{"formula": "TlAcI", "sg": "R-3m", "xc": "r2SCAN+rVV10", "V/N [Å3/atom]": 39.6}
{"formula": "Ta2W3Mo", "sg": "Amm2", "xc": "EAM (force field)", "V/N [Å3/atom]": 16.5}
{"formula": "BaMgN4", "sg": "C2", "xc": "PET-OMat-S (machine-learned potential)", "V/N [Å3/atom]": 15.8}
{"formula": "Ga8TeSe4S3", "sg": "P3m1", "case": "at a pressure of 2 GPa", "xc": "HSE06+D3", "V/N [Å3/atom]": 22.9}
{"formula": "Nb7As4", "sg": "C2/m", "xc": "r²SCAN", "V/N [Å3/atom]": 17.1}
{"formula": "KLuS2", "sg": "P63/mmc", "xc": "CHGNet 0.3.0 (machine-learned potential)", "V/N [Å3/atom]": 25.2, "measured": "KLuS2 (R-3m): volume = 24.61 Å³/atom (301 K, diffraction)"}
{"formula": "ordered AmSe1.75S0.25", "sg": "P1", "xc": "r²SCAN", "V/N [Å3/atom]": 23.9}
{"formula": "gamma'-MoC", "sg": "P63/mmc", "case": "at a pressure of 4 GPa", "xc": "PET-OMat-S (machine-learned potential)", "V/N [Å3/atom]": 10.3}